We ran MS2 on CeRhAs (space group Pnma) and found that its bulk modulus is 122 GPa. In the lab, it shows a bulk modulus of 70 GPa (250 K, synchrotron powder XRD in a diamond anvil cell to 2.5 GPa). We ran HSE06 with spin–orbit coupling on the Si1−xSnx (x = 0.09375)/Si1−xGex (x = 0.5625) heterojunction, pseudomorphic on Si0.5Ge0.5(001) and found that its calculated first layer's gap is 0.839 eV and its calculated second layer's gap is 0.966 eV. We ran BEEF-vdW on the (100) facet of Ni4CuSn (space group C2/m) (11.5-Å-thick slab) and found that its work function is 4.66 eV. We ran r2SCAN+U on BaEr2CoO5 (space group Pnma) and found that its mean spins with what they induce (Co) is 3 μB. We ran r²SCAN on antifluorite sodium oxide and found that its elastic constant (C11) is 113 GPa, its elastic constant (C12) is 22.3 GPa and its elastic constant (C44) is 29.0 GPa. When Pd8AlTe2 (space group C2/m) is calculated with r²SCAN, the interband ε2 (0.5 eV) is 80, the interband ε2 (0.75 eV) is 44, the interband ε2 (1 eV) is 35, the interband ε2 (1.25 eV) is 30, the interband ε2 (1.5 eV) is 22 and the interband ε2 (2 eV) is 17. We ran LAK on Ni2VSi (space group Pmc21) (remark: doubtful: it includes the strain energy of another functional's geometry) and found that its formation energy is -0.17 eV/atom. We ran r²SCAN on MoCoNi6 (space group Amm2) and found that its elastic constant (C44) is 141 GPa, its elastic constant (C55) is 148 GPa and its elastic constant (C66) is 145 GPa. When Mn4GaSiC2 (space group P-6m2) is calculated with r²SCAN, the field gradient Vzz (Ga) is -9.53 ×10²¹ V/m², the field gradient's asymmetry (Ga) is 0.00, the quadrupole coupling size (Ga) is 39.4 MHz, the highest NQR line (Ga) is 19.7 MHz, the field gradient Vzz (Si) is -6.25 ×10²¹ V/m² and the field gradient's asymmetry (Si) is 0.00. When brownmillerite Sr2In2O5 is calculated with r²SCAN (remark: signs depend on the cell's orientation), the electrons' part of the Pockels coefficient (r33) is 0.05 pm/V, the electrons' part of the Pockels coefficient (r13) is 0.55 pm/V, the electrons' part of the Pockels coefficient (r51) is 0.57 pm/V, the electrons' part of the Pockels coefficient (r23) is 0.15 pm/V and the electrons' part of the Pockels coefficient (r42) is 0.15 pm/V. When La2CoNi (space group Amm2) is calculated with r²SCAN, the volume is 24.1 Å³/atom. When V4AuC2P (space group P-6m2) is calculated with r²SCAN, the formation energy is -0.64 eV/atom. When NaZn4As3 (space group R-3m) is calculated with r²SCAN, the volume is 20.2 Å³/atom. Experimentally, it has a volume of 20.61 Å³/atom (200 K, diffraction). When the (0001) facet of CaBe2P2 (space group P-3m1) is calculated with r²SCAN, the surface energy is 0.68 J/m2. When KSbTeSe (space group P3m1) is calculated with HSE06, the calculated least direct gap is 1.79 eV, the calculated band gap with spin-orbit coupling is 1.07 eV and the calculated least direct gap with spin-orbit coupling is 1.59 eV. When Ba2Mg6Zn3 (space group P-62m) is calculated with r²SCAN, the states at the Fermi level per eV per atom of its element (Ba 5d) is 1.85 and the states at the Fermi level per eV per atom of its element (Zn 3d) is 0.006.